When zircon-type HoPO4 is calculated with DFT (r2SCAN), the vibrational entropy at 50 K is 5.4 J/(mol K), the vibrational entropy at 100 K is 22.8 J/(mol K), the vibrational entropy at 200 K is 63.0 J/(mol K), the vibrational entropy at 298 K is 98.4 J/(mol K), the vibrational entropy at 600 K is 178.8 J/(mol K) and the vibrational entropy at 1000 K is 249.0 J/(mol K).

We ran DFT (r2SCAN) on Pd4Pt5Ag2 (C2/m) and found that its hull distance is 59 meV per atom, its atomisation energy per atom is 4.59 eV per atom, its electronic DOS g(EF) is 1.13 per eV per atom, its bare linear specific-heat coefficient γb is 29.3 mJ/(mol K²), its mass per unit volume is 15.57 g/cm^3 and its formation energy with SOC is 0.004 eV per atom.

When Ba3Ca2Ag2 (C2/m) is calculated with DFT (r2SCAN), the hull distance is 36 meV per atom, the atomisation energy per atom is 2.43 eV per atom, the electronic DOS g(EF) is 0.99 per eV per atom, the bare linear specific-heat coefficient γb is 16.38 mJ/(mol K²) and the mass per unit volume is 4.03 g/cm^3.

We ran DFT (r2SCAN) on GdAlO3 (R-3c) and found that its heat capacity at constant volume (50 K) is 14.5 J/(mol K), its heat capacity at constant volume (100 K) is 34.5 J/(mol K), its heat capacity at constant volume (200 K) is 69.5 J/(mol K), its heat capacity at constant volume (298 K) is 91.5 J/(mol K), its heat capacity at constant volume (600 K) is 114.5 J/(mol K) and its heat capacity at constant volume (1000 K) is 120.5 J/(mol K).

When MoMnAl (I4mm) is calculated with DFT (r2SCAN), the hull distance is 134 meV per atom, the atomisation energy per atom is 4.28 eV per atom, the electronic DOS g(EF) is 0.71 per eV per atom, the bare linear specific-heat coefficient γb is 5.04 mJ/(mol K²) and the mass per unit volume is 6.81 g/cm^3.

We ran DFT (r2SCAN) on CrPd4Cu (P4/mmm) and found that its hull distance is 12 meV per atom, its atomisation energy per atom is 4.10 eV per atom, its electronic DOS g(EF) is 0.59 per eV per atom, its bare linear specific-heat coefficient γb is 8.28 mJ/(mol K²) and its mass per unit volume is 10.58 g/cm^3.

When Fe3Ru (Pmmn) is calculated with DFT (r2SCAN), the hull distance is 150 meV per atom, the atomisation energy per atom is 4.92 eV per atom, the electronic DOS g(EF) is 0.96 per eV per atom, the bare linear specific-heat coefficient γb is 9.04 mJ/(mol K²) and the mass per unit volume is 8.94 g/cm^3.

When La4AsTe3 (Cmmm) is calculated with PET-OMAD-S (machine-learned potential), the frequency of the lowest Γ-point optical mode (negative values denote imaginary frequencies) is 48.18 cm-1, the αV/3 (300 K) is 13.66 10⁻⁶/K, the Grüneisen γ(300 K) is 1.903, the CP(T = 300 K) is 199.76 J/(mol K) and the entropy S at T = 298.15 K is 355.76 J/(mol K).

When Sc6Pd5Si (Cmmm) is calculated with DFT (r2SCAN), the hull distance is 38 meV per atom, the atomisation energy per atom is 4.98 eV per atom, the electronic DOS g(EF) is 0.60 per eV per atom, the bare linear specific-heat coefficient γb is 17.0 mJ/(mol K²) and the mass per unit volume is 6.42 g/cm^3.

When Ca3Co2Ge7 (Cmmm) is calculated with DFT (r2SCAN), the hull distance is 79 meV per atom, the atomisation energy per atom is 3.94 eV per atom, the electronic DOS g(EF) is 0.49 per eV per atom, the bare linear specific-heat coefficient γb is 13.9 mJ/(mol K²) and the mass per unit volume is 5.54 g/cm^3.

In experiments on In (I4/mmm), the cohesive energy is 2.6 eV per atom (sublimation energy) and the Sommerfeld coefficient is 1.69 mJ/(mol K²) (from the heat capacity). In experiments on In (face-centred tetragonal, I4/mmm), the density is 7.3 g/cm³ (293.2 K). We ran DFT (r2SCAN) on In (Im-3m) and found that its atomisation energy per atom is 2.37 eV per atom, its electronic DOS g(EF) is 0.45 per eV per atom, its bare linear specific-heat coefficient γb is 1.06 mJ/(mol K²) and its mass per unit volume is 7.16 g/cm^3.

When PdP2 (C2/c) is calculated with DFT (r2SCAN), the heat capacity at constant volume (50 K) is 10.5 J/(mol K), the heat capacity at constant volume (100 K) is 28.5 J/(mol K), the heat capacity at constant volume (200 K) is 52.8 J/(mol K), the heat capacity at constant volume (298 K) is 63.0 J/(mol K), the heat capacity at constant volume (600 K) is 71.4 J/(mol K) and the heat capacity at constant volume (1000 K) is 73.5 J/(mol K).

We ran r²SCAN+rVV10 on Hg2CdTe2S (Cmc21) and found that its heat capacity at constant volume (50 K) is 79.8 J/(mol K), its heat capacity at constant volume (100 K) is 117.0 J/(mol K), its heat capacity at constant volume (200 K) is 139.2 J/(mol K), its heat capacity at constant volume (298 K) is 144.6 J/(mol K), its heat capacity at constant volume (600 K) is 148.2 J/(mol K) and its heat capacity at constant volume (1000 K) is 149.4 J/(mol K).

We ran DFT (r2SCAN) on Sr2AgIn (P21/m) and found that its hull distance is 43 meV per atom, its atomisation energy per atom is 2.60 eV per atom, its electronic DOS g(EF) is 0.65 per eV per atom, its bare linear specific-heat coefficient γb is 6.08 mJ/(mol K²) and its mass per unit volume is 4.81 g/cm^3.

We ran DFT (r2SCAN) on Sc3IrPd2Al3 (P-62m) and found that its hull distance is 34 meV per atom, its atomisation energy per atom is 5.17 eV per atom, its electronic DOS g(EF) is 0.61 per eV per atom, its bare linear specific-heat coefficient γb is 12.96 mJ/(mol K²), its mass per unit volume is 6.53 g/cm^3 and its formation energy with SOC is -0.925 eV per atom.

When Ba8PdAu2P (P2/m) is calculated with DFT (r2SCAN), the hull distance is 26 meV per atom, the atomisation energy per atom is 3.18 eV per atom, the electronic DOS g(EF) is 0.71 per eV per atom, the bare linear specific-heat coefficient γb is 20.2 mJ/(mol K²), the mass per unit volume is 4.74 g/cm^3 and the formation energy with SOC is -0.629 eV per atom.

Measurements on CaPd2As2 (I4/mmm) find a Sommerfeld coefficient of 6.5 mJ/(mol K²) (from 0.45 to 4.5 K, from the normal-state heat capacity, on a single crystal). When CaPd2As2 (P4/nmm) is calculated with DFT (r2SCAN), the hull distance is 35 meV per atom, the atomisation energy per atom is 3.98 eV per atom, the electronic DOS g(EF) is 0.40 per eV per atom, the bare linear specific-heat coefficient γb is 4.65 mJ/(mol K²) and the mass per unit volume is 7.00 g/cm^3.

We ran PBEsol+DMFT on an ultrathin sheet of VSiTe (P4/nmm) (number of layers: 2) and found that its electronic specific-heat coefficient γ is 6.909 mJ/(mol K²).

We ran DFT (r2SCAN) on Sc8FeAl2 (C2/m) and found that its hull distance is 84 meV per atom, its atomisation energy per atom is 4.16 eV per atom, its electronic DOS g(EF) is 0.72 per eV per atom, its bare linear specific-heat coefficient γb is 18.7 mJ/(mol K²) and its mass per unit volume is 3.31 g/cm^3.

When CaNiIn2 (Cmcm) is calculated with DFT (r2SCAN), the hull distance is 2 meV per atom, the atomisation energy per atom is 3.33 eV per atom, the electronic DOS g(EF) is 0.46 per eV per atom, the bare linear specific-heat coefficient γb is 4.32 mJ/(mol K²) and the mass per unit volume is 6.40 g/cm^3.

We ran DFT (r2SCAN) on Na2CrSe3 (C2/m) and found that its hull distance is 100 meV per atom, its atomisation energy per atom is 3.17 eV per atom, its electronic DOS g(EF) is 0.32 per eV per atom, its bare linear specific-heat coefficient γb is 4.56 mJ/(mol K²) and its mass per unit volume is 4.24 g/cm^3.

When Pb2SnNb3O9 (Cmmm) (applied [100]–[001] shear of +3.38%) is calculated with PBEsol+DMFT, the electronic specific-heat coefficient γ is 16.35 mJ/(mol K²).

When Ta14AuS2 (R-3) is calculated with DFT (r2SCAN), the hull distance is 3 meV per atom, the atomisation energy per atom is 7.39 eV per atom, the electronic DOS g(EF) is 0.68 per eV per atom, the bare linear specific-heat coefficient γb is 27.2 mJ/(mol K²), the mass per unit volume is 15.81 g/cm^3 and the formation energy with SOC is -0.307 eV per atom.

When Tl3PbZrTe4I (P41) is calculated with r²SCAN+rVV10, harmonic, the edge wavenumber ratio ν_high/ν_low for the first gap in the r2SCAN lattice vibration spectrum (1 in the absence of a gap) is 1.07, the r2SCAN ZPE is 13.7 meV per atom and the vib. entropy (298 K, r2SCAN) is 551 J/(mol K).